r²SCAN gives AlSb a volume of 29.4 Å³ per atom. Experiment gives it a volume of 28.86 Å³/atom (diffraction).

HSE06 predicts that MgCN2 [R-3m] (-1% uniaxial strain along [0001]) has a volume of 10.8 Å³ per atom.